Simulation summary

| Crystal | Space group | Case | Theory | Electronic specific heat coefficient C$_{el}$/T [mJ/(mol K²)] | observed |
|---|---|---|---|---|---|
| orthorhombic V$_{2}$Cr$_{2}$Al$_{5}$ | Immm, No. 71 | (001) biaxial strain, ε = -1% | PBEsol+DMFT | 50.076 | - |
| tetragonal NiCu$_{2}$ | I4/mmm, No. 139 | - | PBEsol+DMFT | 6.555 | - |
| monoclinic Ru$_{2}$O$_{3}$ | C2/c, No. 15 | in the unit cell of Nb$_{2}$O$_{3}$ | PBEsol+DMFT | 8.960 | - |
| Ti2MnFe | Pm-3m | - | PBEsol+DMFT | 12.284 | - |
| orthorhombic MoPd$_{2}$ | Immm, No. 71 | - | PBEsol+DMFT | 5.358 | - |
| cubic RhCo$_{2}$ | Fd$\bar{3}$m, No. 227 | - | PBEsol+DMFT | 31.77 | - |
| trigonal RhCo$_{2}$Ni | P3m1, No. 156 | (11$\bar{2}$0) surface plane, film thickness 3.8 Å | PBEsol+DMFT | 116.00 | - |
| monoclinic V$_{2}$FeCo$_{3}$ | C2, No. 5 | - | PBEsol+DMFT | 47.064 | - |
| Re3Pd5 | Cmmm | - | PBEsol+DMFT | 24.344 | - |
| tetragonal CaNi$_{2}$In$_{2}$ | I4/mmm, No. 139 | (100) surface plane, film thickness 4.3 Å | PBEsol+DMFT | 9.730 | - |
| NiAs-type CoS | P6$_{3}$/mmc, No. 194 | - | PBEsol+DMFT | 3.888 | - |
| tetragonal TiNbAu | P4/nmm, No. 129 | - | PBEsol+DMFT | 7.527 | - |
| tetragonal CrWPt$_{10}$ | I4/mmm, No. 139 | - | PBEsol+DMFT | 46.68 | - |
| tetragonal Ti$_{4}$IrCo | P4/mmm, No. 123 | - | PBEsol+DMFT | 10.518 | - |
| monoclinic HfZrCo$_{2}$Zn | C2, No. 5 | - | PBEsol+DMFT | 12.410 | - |
| triclinic V$_{2}$MoSe$_{6}$ | P$\bar{1}$, No. 2 | - | PBEsol+DMFT | 15.678 | - |
| rock-salt NbC | Fm$\bar{3}$m, No. 225 | +0.75% uniaxial deformation along [111] | PBEsol+DMFT | 1.774 | NbC (Fm-3m): Sommerfeld coefficient = 3 mJ/(mol K²) (from the normal state's heat capacity, on a pressed powder) |
| hexagonal Ru$_{3}$Co | P6$_{3}$/mmc, No. 194 | - | PBEsol+DMFT | 11.776 | - |
| hexagonal Mg$_{2}$Co$_{3}$Ga | P6$_{3}$/mmc, No. 194 | (10$\bar{1}$0) surface plane, film thickness 8.4 Å | PBEsol+DMFT | 85.44 | - |
| tetragonal Ta$_{3}$Mo$_{2}$Rh | P4/mmm, No. 123 | - | PBEsol+DMFT | 10.710 | - |
| monoclinic Ca$_{4}$Rh$_{2}$Zn$_{3}$ | C2/m, No. 12 | - | PBEsol+DMFT | 11.250 | - |
| Mg2CoZn3 | R-3m | - | PBEsol+DMFT | 10.032 | - |
| TiNbN2 | I41/amd | - | PBEsol+DMFT | 4.784 | - |
| Ta3WTi2C6 | P-3m1 | +0.5% uniaxial strain along [11-20] | PBEsol+DMFT | 12.67 | - |
| orthorhombic NiSi$_{2}$P$_{3}$ | Imm2, No. 44 | +1.5% uniaxial deformation along [001] | PBEsol+DMFT | 3.654 | - |
| hexagonal Sc$_{3}$RhAl$_{3}$Sn$_{2}$ | P$\bar{6}$2m, No. 189 | - | PBEsol+DMFT | 6.966 | - |
| 4H-NbSe2 | P-6m2 | - | PBEsol+DMFT | 7.884 | NbSe2 (2H, P63/mmc): Sommerfeld coefficient = 18.51 mJ/(mol K²) |
| trigonal CuInNiSn$_{2}$ | P3m1, No. 156 | - | PBEsol+DMFT | 5.325 | - |
| tetragonal CoNiPt$_{2}$ | P4/mmm, No. 123 | - | PBEsol+DMFT | 63.16 | - |
| tetragonal CoB | I4$_{1}$/amd, No. 141 | - | PBEsol+DMFT | 4.232 | CoB (Pnma): Sommerfeld coefficient = 0.66 mJ/(mol K²) |
| Ba2HfNbO6 | Fm-3m, no. 225 | +3% (111) biaxial strain, out-of-plane dimension fixed | PBEsol+DMFT | 13.54 | - |
| infinite-layer SrCuO$_{2}$ | P4/mmm, No. 123 | (001) biaxial strain, ε = -0.8% | PBEsol+DMFT | 2.796 | - |